DFT results

NH₆InP₂O₆ in P6₃mc was studied in r2SCAN and r2SCAN+rVV10 (remark: has imaginary modes), where its high-frequency dielectric constant ε_∞ equals 2.57, its optical refractive index equals 1.60, its birefringence δ equals 0.068, its reflectivity below the band gap equals 0.054, its α_el equals 13.8 Å³ per formula unit and its highest LO frequency of the IR-active modes equals 3470 cm⁻¹. Within DFT-r2SCAN, TaSrO₂N in Ima2 (remark: has imaginary modes) is found to have a high-frequency dielectric constant ε_∞ of 6.77, an optical refractive index of 2.60, a birefringence δ of 0.629, a reflectivity below the band gap of 0.198, an α_el of 10.3 Å³ per formula unit and a highest LO frequency of the IR-active modes of 1015 cm⁻¹. elpasolite InNaK₂F₆ was studied in DFT-r2SCAN (remark: has imaginary modes), where its high-frequency dielectric constant ε_∞ equals 2.00, its optical refractive index equals 1.41, its birefringence δ equals 0.000, its reflectivity below the band gap equals 0.029, its α_el equals 9.28 Å³ per formula unit and its highest LO frequency of the IR-active modes equals 538 cm⁻¹. the rhodium titanium fluoride RhTiF₆ in P-1 was studied in r2SCAN+U and HSE06, where its high-frequency dielectric constant ε_∞ equals 3.00, its ε_ion equals 4.06, its optical refractive index equals 1.73, its birefringence δ equals 0.070, its reflectivity below the band gap equals 0.072 and its α_el equals 10.1 Å³ per formula unit. Within DFT-HSE06, BaMg₂B₂O₆ in P-1 is found to have a high-frequency dielectric constant ε_∞ of 2.53, an optical refractive index of 1.59, a birefringence δ of 0.070, a reflectivity below the band gap of 0.052 and an α_el of 12.2 Å³ per formula unit. Within DFT-r2SCAN, garnet-type Ga₂Ca₃Ge₃O₁₂ is found to have a high-frequency dielectric constant ε_∞ of 3.50, an ε_ion of 6.49, an optical refractive index of 1.87, a birefringence δ of 0.000, a reflectivity below the band gap of 0.092 and an α_el of 24.9 Å³ per formula unit. In the lab, it shows a refractive index of 1.814 (powder, at 589 nm, grain immersion). Within DFT-HSE06, monoclinic ZnSiO₃ pyroxene is found to have a high-frequency dielectric constant ε_∞ of 2.93, an optical refractive index of 1.71, a birefringence δ of 0.045, a reflectivity below the band gap of 0.069 and an α_el of 5.18 Å³ per formula unit. As measured, ZnSiO3 (amorphous) has a refractive index of 1.65 (at 589 nm). Within DFT-r2SCAN, Li2Ti3O7 in P21/m is found to have a high-frequency dielectric constant ε_∞ of 4.56, an ε_ion of 17.3, an optical refractive index of 2.14, a birefringence δ of 0.264, a reflectivity below the band gap of 0.131 and an α_el of 16.9 Å³ per formula unit. Within DFT-r2SCAN, BaSeF6 in R-3m (remark: has imaginary modes) is found to have a high-frequency dielectric constant ε_∞ of 2.59, an optical refractive index of 1.61, a birefringence δ of 0.017, a reflectivity below the band gap of 0.054, an α_el of 10.2 Å³ per formula unit and a highest LO frequency of the IR-active modes of 561 cm⁻¹. Gd3MoO7 in Pnma was studied in DFT-HSE06, where its high-frequency dielectric constant ε_∞ equals 4.52, its optical refractive index equals 2.12, its birefringence δ equals 0.087, its reflectivity below the band gap equals 0.130 and its α_el equals 19.2 Å³ per formula unit. VSr₃Si₂O₈ in P-3m1 was studied in r2SCAN+U and HSE06 (remark: has imaginary modes), where its high-frequency dielectric constant ε_∞ equals 3.18, its optical refractive index equals 1.78, its birefringence δ equals 0.029, its reflectivity below the band gap equals 0.079, its α_el equals 18.2 Å³ per formula unit and its highest LO frequency of the IR-active modes equals 1123 cm⁻¹. PdN₂F₂ in C2/m was studied in DFT-HSE06, where its high-frequency dielectric constant ε_∞ equals 2.33, its optical refractive index equals 1.53, its birefringence δ equals 0.233, its reflectivity below the band gap equals 0.044 and its α_el equals 5.80 Å³ per formula unit.